According to r2SCAN, monoclinic Y3Cu4Si2 (yttrium copper silicide) (C2/m, monoclinic) has a mean atomic volume of 18 Å3/atom.

According to r2SCAN-L, MgCd3Zr4Bi4 (Amm2) has a mean atomic volume of 25 Å3/atom.

At the r2SCAN level, hexagonal YNiP (yttrium nickel phosphide) (P6_3/mmc, hexagonal) shows a mean atomic volume of 17 Å3/atom.

At the RPBE level, columbite nickel niobate shows a mean atomic volume of 12 Å3/atom. Experimentally, it has a volume of 11.09 Å³/atom (diffraction).

According to rev-vdW-DF2, tetragonal Ca-Y compound CaY4 (I4/m, tetragonal) has a mean atomic volume of 33 Å3/atom.

According to r2SCAN+U, monoclinic SrLaTaVO6 (Pc, monoclinic) has a mean atomic volume of 13 Å3/atom.

According to r2SCAN, hexagonal Tm-Pt-In compound TmPtIn (P-62m, hexagonal) has a mean atomic volume of 21 Å3/atom.

At the PBEsol level, wurtzite cadmium(II) sulfide (P6_3mc, hexagonal) (-1% axial strain in the [1-100] direction) shows a mean atomic volume of 25 Å3/atom. Measurements on unstrained CdS (P63mc) find a volume of 25.12 Å³/atom (diffraction).

According to optB88-vdW, tetragonal Pd-Au compound Pd3Au (I4/mmm, tetragonal) has a mean atomic volume of 16 Å3/atom.

According to r2SCAN, monoclinic Ca-Pd-Al compound CaPdAl11 (C2/m, monoclinic) has a mean atomic volume of 17 Å3/atom.

According to PBE+U, trigonal K2Sb2Fe2O7 (P-3m1, trigonal) has a mean atomic volume of 20 Å3/atom.

At the r2SCAN+rVV10 level, trigonal CuNi2InSb (copper nickel indium antimonide) (P3m1, trigonal) shows a mean atomic volume of 16 Å3/atom.

At the LDA level, tetragonal Mg-Sc-In compound MgSc2In (P4/mmm, tetragonal) shows a mean atomic volume of 21 Å3/atom.

At the r2SCAN level, monoclinic Ba6Sn2PbGe3 (barium tin lead germanide) (C2, monoclinic) shows a mean atomic volume of 37 Å3/atom.

According to r2SCAN, orthorhombic ZrGaSi (zirconium gallium silicide) (Cmcm, orthorhombic) has a mean atomic volume of 17 Å3/atom.

According to r2SCAN+U+rVV10, Cu5FeO8 (F-43m) has a mean atomic volume of 10 Å3/atom.